BeZnTe2 in P-4m2, tetragonal by a model fitted to full electron-phonon transport (PBEsol, on bands fitted to HSE06's, with spin-orbit coupling) → peak directionally averaged thermoelectric power factor for electrons, predicted by a model fit to full matrix elements 6.6 μW/(cm K²)
Bi2Ti4N in I4/mmm, tetragonal by r²SCAN → bare plasma frequency ω_pl 2.30 eV, root-mean-square Fermi velocity 2.68 ×10⁵ m/s, ρλ 26.9 ×10⁻¹⁶ Ω m², minimum plasma energy ħω_p 1.01 eV, largest principal value of ω_p 2.73 eV, resistivity × MFP along the best axis 19.4 ×10⁻¹⁶ Ω m²
(100) Nb13CuO33 surface in C2/m, monoclinic, half a plane of O termination above Nb, O, half a plane of O, NbO, O, half a plane of O and NbO2, from the bulk band edges by HSE → surface ionization potential 5.62 eV
As2O3 in Pna2_1, orthorhombic by HSE06+D3 → average volume per atom 15.9 A^3/atom; vs measured: As2O3 (P21/c): volume 15.41 Å³/atom (diffraction)
2H-AgAlO2(10-10) deposited on cubic InP(110) by r2SCAN+rVV10 with HSE06 band edges → valence-band edge of AgAlO2 above that of InP -1.11 eV, conduction-band edge of AgAlO2 above that of InP 0.387 eV
GaZrSc2C in P4/mmm, tetragonal by r²SCAN → mean Bader atomic volume of scandium 11.6 Å³, mean Bader atomic volume of zirconium 16.5 Å³, mean Bader atomic volume of gallium 33.3 Å³, mean Bader atomic volume of carbon 16.3 Å³
AgLa5Se8 in I-4, tetragonal, mobile electrons by r2SCAN with spin–orbit coupling → (PF/τ)_max (300 K, abs(S) ≥ 100 μV/K) 3.4 ×10¹⁰ W/(m K² s), (PF/τ)_max (600 K, abs(S) ≥ 100 μV/K) 10 ×10¹⁰ W/(m K² s)
BaTe3 in P-42_1m, tetragonal, interstitial H by r2SCAN+rVV10 with HSE06 band edges (remark: further charges may be stable) → E(+1/-1) - E_VBM 0.91 eV, E_CBM - E(+1/-1) 0.58 eV
AcMo6Se8 in R-3 by r²SCAN → compression modulus 72 GPa
C14H10N6 in P-1, triclinic by HSE → theoretical band-gap energy 4.12 eV
MnAl9Si2 in P-3m1 by r²SCAN → net magnetization 0.00 Bohr magnetons per atom
CeAgMnF6 in P-31c by r2SCAN+U → theoretical band-gap energy 1.54 eV
IrCoLa2Ge2 in P-4m2, tetragonal by r²SCAN → theoretical density 8.606 g cm⁻³, mean distance to the closest neighbouring atom 2.692 Å, average nearest-neighbor distance around Co (CN = 4) 2.508 Å, average nearest-neighbor distance around Ir (CN = 4) 2.508 Å
Al3Zr on amorphous SiO2 by r2SCAN with HSE06 band edges (remark: a learned potential made the glass; doubtful) → φ_Bp 5.211 eV
RhCoLa6C8 in P-1, triclinic by MACE-MPA-0 (machine-learned potential) → G_Hill 23.49 GPa, Young's modulus (Voigt–Reuss–Hill average) 64.79 GPa, largest normal-mode wavenumber at the simulation cell's Brillouin-zone center 1406 cm-1, alloy formation enthalpy from the C2/m parent compounds La3CoC4 and La3RhC4 1.094 meV atom⁻¹, isotropic Poisson ratio (VRH) 0.379, polycrystalline longitudinal elastic wave velocity v_l 4.309 km s⁻¹
Ti3ZrN4 in I4/mmm, tetragonal by r²SCAN → heat of formation -1.89 eV atom⁻¹
InSe in I4/mmm, tetragonal by r2SCAN+rVV10 → net magnetization 0.00 Bohr magnetons per atom
TiNb3Mn4 in P4/mmm by r²SCAN → interband imaginary permittivity ε″ at 3 eV 29, interband imaginary permittivity ε″ at 5 eV 15
Cu2O2F in C2/c by r²SCAN → V_zz(Cu) -10.4 ×10²¹ V/m², quadrupole asymmetry parameter for copper 0.28, magnitude of e²qQ/h at the Cu site 55.2 MHz, position of the highest-frequency peak in the copper NQR spectrum 28.0 MHz, V_zz(O) -12.4 ×10²¹ V/m², quadrupole asymmetry parameter for oxygen 0.34
Bi2MnCa5N2 in P4/mmm, tetragonal by r2SCAN+rVV10 → shear modulus μ 51.9 GPa, Young's modulus E 122 GPa
PbSr3Se4 in Pmmm, orthorhombic by r2SCAN+rVV10 → energy above the convex hull 6 meV atom⁻¹, cohesive energy of the solid 4.42 eV atom⁻¹, theoretical density 5.42 g cm⁻³, formation energy per atom including spin-orbit coupling -1.924 eV atom⁻¹
NiSO4 in Cmcm by GGA-PBEsol → average volume per atom 10.5 A^3/atom; vs measured: volume 10.68 Å³/atom (diffraction)
BaGe6N8 in Imm2, orthorhombic by r²SCAN → phonon free energy at 50 K 78 meV atom⁻¹, phonon free energy at 100 K 77 meV atom⁻¹, phonon free energy at 200 K 68 meV atom⁻¹, phonon free energy at 298 K 52 meV atom⁻¹, phonon free energy at 600 K -29 meV atom⁻¹, phonon free energy at 1000 K -190 meV atom⁻¹
C12H12N6O4 in P-1, triclinic by r2SCAN+rVV10 → average volume per atom 9.6 A^3/atom; vs measured: volume 10.56 Å³/atom (293 K, diffraction)
K4Y3MnS8 in R-3m by r2SCAN+rVV10 → saturation magnetisation μ_0M_s 0.12 T, Fermi-level spin polarization 100 %
In2Ag3Sr2 in Cmcm, orthorhombic by r²SCAN → mean Bader effective charge Q_B of Sr 1.38 e, mean Bader effective charge Q_B of Ag -0.81 e, mean Bader effective charge Q_B of In -0.16 e
In2ZnTe4 in P-42m, tetragonal by r2SCAN+rVV10 → magnitude of e²qQ/h at the In site 27.2 MHz, position of the highest-frequency peak in the indium NQR spectrum 4.49 MHz, V_zz(Te) -26.8 ×10²¹ V/m², quadrupole asymmetry parameter for tellurium 0.40
Pd4TiZrHfAs4 in Pm, monoclinic by r²SCAN → √⟨u_a²⟩ of As at 298 K 0.078 Å, As rms displacement from equilibrium along b, ⟨u_b²⟩^(1/2), at 298 K 0.073 Å, r.m.s. amplitude of thermal vibration of As along the c-axis at T = 298 K 0.075 Å
ZnNiSm2O6 in C2/m, monoclinic by r²SCAN → electronic density of states near the Fermi level (within about 0.2 eV) 0.933 states/eV per atom, spin polarisation in the vicinity of the Fermi level 100 %, highest spin moment of any atom 4.890 μ_B
non-crystalline Si40N40O20, Mo on the Si site, mean over sites by HSE (remark: this method failed its lab check in oxides; a learned potential made the glass) → defect U_eff, charge state +1 1.24 eV, defect U_eff, charge state 0 1.66 eV
GaThSi in P6/mmm, hexagonal by r²SCAN → shear modulus μ 58 GPa, Young's modulus E 145 GPa
ScCuTe2 in C2/m, monoclinic, holes in the valence band by HSE06 with spin–orbit coupling → maximum S²σ/τ at room temperature 4.3 ×10¹⁰ W/(m K² s), maximum S²σ/τ at 600 K 13 ×10¹⁰ W/(m K² s), maximum S²σ/τ at 900 K 24 ×10¹⁰ W/(m K² s)